First-principles data

We ran r2SCAN+rVV10 on orthorhombic Al$_{2}$KCsO$_{4}$ (space group Pbca, no. 61) and found that its net magnetic moment is 0.00 μB per atom.

We ran isotropic Eliashberg theory in r2SCAN on C14 Laves phase Tc$_{2}$Sc (space group P6$_{3}$/mmc, no. 194) and found that its superconducting temperature by isotropic Eliashberg theory is 18.4 K. In experiments on it, the superconducting temperature is 10.9 K.

We ran HSE on hexagonal AlPd$_{2}$Y (space group P6$_{3}$/mmc, no. 194) (pressure: 12 GPa) and found that its lowest optical phonon at the zone centre (negative if imaginary) is 85.21 cm⁻¹.

When the (001) surface of tetragonal SrZrO3 (space group I4/mcm) (ending in SrO over ZrO2, from the bulk band edges) is calculated with r²SCAN, the surface electron affinity is 0.17 eV.

When a nearest-neighbor F$_{O}$–Na$_{Zn}$ pair in zincite (ZnO) is calculated with HSE (remark: shallow levels aren't counted), the only stable charge is 0 e.

We ran HSE06+SOC on AgCdGaTe3 (space group Cm) and found that its undoped Seebeck coefficient (300 K) is -499 μV/K, its undoped Seebeck coefficient (600 K) is -281 μV/K and its undoped Seebeck coefficient (900 K) is -199 μV/K.

When Ni5O8 (space group R-3m) is calculated with r2SCAN+U, the effective density of valence states at 300 K is 1.2e+20 per cm³, the distance to the next valence band of its spin is 0.00 eV and the distance to the valence top of the other spin is 0.27 eV.

When positive charge carriers (holes) in monoclinic ZnN$_{6}$ (space group C2, no. 5) is calculated with HSE06+SOC, the highest power factor over relaxation time (300 K) is 6.7 ×10¹⁰ W/(m K² s), the highest power factor over relaxation time (600 K) is 16 ×10¹⁰ W/(m K² s) and the highest power factor over relaxation time (900 K) is 19 ×10¹⁰ W/(m K² s).

When B vacancy in Ba2BN2F (space group Pnma) (in the growth that favours it most) is calculated with r2SCAN with HSE06 band edges, the formation energy with Fermi level at valence band top (charge -3) is 10.92 eV.

We ran r²SCAN on Ti4SiN3 (space group P63/mmc) (at 600 K) and found that its cubic forces at classical thermal displacements percent of harmonic is 19, its four phonon percent of heat carrying phonons scattering is 7 and its tunnelling percent of conductivity is 6.

When rhombohedral MoY$_{3}$Na$_{4}$O$_{8}$ (space group R$\bar{3}$m, no. 166) is calculated with r2SCAN+U, the mean electron effective mass is 1.30 electron masses.

When rhombohedral Ca$_{2}$TlNaCl$_{6}$ (space group R3, no. 146) is calculated with r2SCAN+SOC, the valence spin splitting is 3 meV, the conduction spin splitting is 42 meV and the conduction spin splitting coefficient α is 0.28 eV Å.

We ran r2SCAN+rVV10 on tetragonal BiBa$_{4}$SbO (space group I4mm, no. 107) and found that its volume is 36.6 Å³ per atom.

We ran r2SCAN+rVV10 on ScAlN$_{2}$(110)/Al(110) (remark: this method missed its lab check) and found that its static permittivity of the film's bulk crystal along the normal is 10.3 and its electronic permittivity of the film's bulk crystal along the normal is 5.37.

When rhombohedral RuTi$_{4}$ (space group R$\bar{3}$m, no. 166) is calculated with r²SCAN, the electrons per atom (filled shells, Ti 3d) is 2.9, the band centre from the Fermi level (filled shells, Ti 3d) is -1.56 eV, the electrons per atom (filled shells, Ru 4d) is 7.4 and the band centre from the Fermi level (filled shells, Ru 4d) is -2.77 eV.

When tetragonal ordered Mg$_{0.5}$Cd$_{0.5}$Se (space group P$\bar{4}$m2, no. 115) (-3.6% equibiaxial strain in (001)) is calculated with WC, the energy relative to the unstrained cell is 10.28 meV/atom and the mean in-plane stress, positive in tension is -1.691 GPa.

When trigonal ZnBiF$_{6}$ (space group P$\bar{3}$1c, no. 163) is calculated with r²SCAN (remark: metallic, and in good metals electrons carry most of the heat), the bulk over shear modulus is 1.19, the longitudinal sound speed is 3.16 km/s, the transverse sound speed is 1.99 km/s, the mean sound speed is 2.19 km/s, the Debye temperature is 268 K and the minimum lattice thermal conductivity is 0.67 W/(m K).

We ran r²SCAN on In9S10 (space group P-3m1) and found that its theoretical band gap is 0.00 eV.

When monoclinic AuCuNa$_{4}$As$_{2}$ (space group C2/m, no. 12) is calculated with r²SCAN, the mean electron effective mass is 0.25 electron masses.

When monoclinic PbBaSi$_{2}$O$_{6}$ (space group P2$_{1}$, no. 4) is calculated with r²SCAN, the density is 5.18 g/cm³, the energy above competing phases is 34 meV/atom and the cohesive energy is 5.89 eV/atom.

We ran r2SCAN+rVV10 on monoclinic Sn$_{5}$Se$_{4}$ (space group P2$_{1}$/c, no. 14) and found that its mean on site force constant (Sn) is 81 N/m and its mean on site force constant (Se) is 83 N/m.

We ran LAK on calcite CaCO$_{3}$ and found that its lattice constant a is 5.010 Å and its lattice constant c is 16.973 Å. In experiments on it, a = 4.98, c = 17.02 Å (calcite).

We ran r²SCAN on Ba4Sb6O19 (space group I23) and found that its energy above hull is 0.0 meV/atom, its cohesive energy is 4.82 eV/atom, its density is 6.02 g/cm³ and its formation energy with spin-orbit coupling is -2.139 eV/atom.

When Sc3In2GaN6 (space group P3m1) (+1.12% shear strain between [1-100] and [0001]) is calculated with vdW-DF-C09, the theoretical band gap is 1.31 eV.

When the point defect Cl$_{O}$ in Sc$_{40}$O$_{60}$ glass (averaged over sites, E$_{F}$ = E$_{VBM}$, relative to Cl$_{2}$ and O$_{2}$ molecules) is calculated with r²SCAN (remark: the same calculation in HSE06 failed its lab check; a learned potential made the glass), the formation energy (charge +1) is 0.47 eV, the formation energy (charge 0) is 4.35 eV and the formation energy (charge -1) is 8.47 eV.

When CaMgAuGa (space group C2/m) is calculated with r²SCAN, the volume is 21.7 Å³ per atom.

We ran r²SCAN on Ag2PdCoF6 (space group P-1) and found that its elastic Debye temperature is 229.9 K.

When RbHg3Br7 (space group C2/m) is calculated with r2SCAN+rVV10, the energy above hull is 24 meV/atom, the cohesive energy is 2.02 eV/atom, the density is 5.93 g/cm³ and the formation energy with spin-orbit coupling is -0.792 eV/atom.

When CuAu-ordered AlCuSe$_{2}$ (space group P$\bar{4}$m2, no. 115) is calculated with r2SCAN+rVV10, the field gradient Vzz (Cu) is -2.34 ×10²¹ V/m², the field gradient's asymmetry (Cu) is 0.00, the quadrupole coupling size (Cu) is 12.4 MHz, the highest NQR line (Cu) is 6.22 MHz, the field gradient Vzz (Al) is 0.33 ×10²¹ V/m² and the field gradient's asymmetry (Al) is 0.00.

We ran r²SCAN on La2Al17 (space group R-3m) and found that its interband ε2 (0.5 eV) is 215, its interband ε2 (0.75 eV) is 127, its interband ε2 (1 eV) is 89, its interband ε2 (1.25 eV) is 65, its interband ε2 (1.5 eV) is 53 and its interband ε2 (2 eV) is 30.

We ran HSE06+D3(BJ) on a 2D sheet of trigonal InSbSSe$_{2}$ (space group P3m1, no. 156) (thickness of 2 layers) and found that its theoretical smallest direct gap is 1.071 eV and its hole mass (harmonic mean over directions) is 0.435 m_e.

We ran r2SCAN+D3(BJ) on monoclinic V$_{2}$Se$_{3}$ (space group C2/m, no. 12) (+1.6% strain along [010], no Poisson relaxation) and found that its mean distance to the nearest neighbour is 2.460 Å, its shortest distance from Se to its first shell of neighbours is 2.429 Å and its longest distance from Se to its first shell of neighbours is 2.568 Å.